Simulation summary

Q: What does r2SCAN give for Zr2S [Pnnm, #58] (at a temperature of 300 K) (remark: metallic, and in good metals electrons carry most of the heat; the lattice part leaves out scattering by electrons, so may be too high)?
A: The electronic thermal conductivity by Wiedemann Franz at 300 K (PBEsol) is 6.1 W/(m K), the lattice thermal conductivity (a) is 6.0 W/(m K), the lattice thermal conductivity (b) is 4.4 W/(m K) and the lattice thermal conductivity (c) is 12 W/(m K).

In the lab, Pd2SrP2 (I4/mmm) shows a Debye temperature of 302 K (single crystal, calorimetric, relaxation calorimetry).
Task: estimate the r2SCAN result for Pd2SrP2 [I4/mmm, #139] (remark: metallic, and in good metals electrons carry most of the heat).
Answer: electronic thermal conductivity by Wiedemann Franz at 300 K 31 W/(m K), bulk over shear modulus 2.11, longitudinal sound speed 5.19 km/s, transverse sound speed 2.80 km/s, mean sound speed 3.12 km/s, Debye temperature 357 K and minimum lattice thermal conductivity 0.89 W/(m K)

Q: What does r2SCAN give for Pd4S [P-421c] (at 300 K) (remark: metallic, and in good metals electrons carry most of the heat; the lattice part leaves out scattering by electrons, so may be too high)?
A: The electronic thermal conductivity by Wiedemann Franz at 300 K is 13 W/(m K), the lattice thermal conductivity (a) is 1.5 W/(m K), the lattice thermal conductivity (b) is 1.5 W/(m K) and the lattice thermal conductivity (c) is 1.6 W/(m K).

Task: estimate the r2SCAN result for PrMg3 [Fm-3m] (remark: metallic, and in good metals electrons carry most of the heat).
Answer: electronic thermal conductivity by Wiedemann Franz at 300 K 36 W/(m K), bulk over shear modulus 1.35, longitudinal sound speed 4.80 km/s, transverse sound speed 2.93 km/s, mean sound speed 3.24 km/s, Debye temperature 327 K and minimum lattice thermal conductivity 0.68 W/(m K)